| compound | space group | method | estimated Stokes shift of Ce³⁺ [eV] | estimated width of each of Ce³⁺'s two emission bands at 300 K [meV] |
|---|---|---|---|---|
| NaAcN2H2 | Cm | an estimate of Ce³⁺'s light (PBEsol ΔSCF and a learned potential's force constants) | 0.35 | 256 |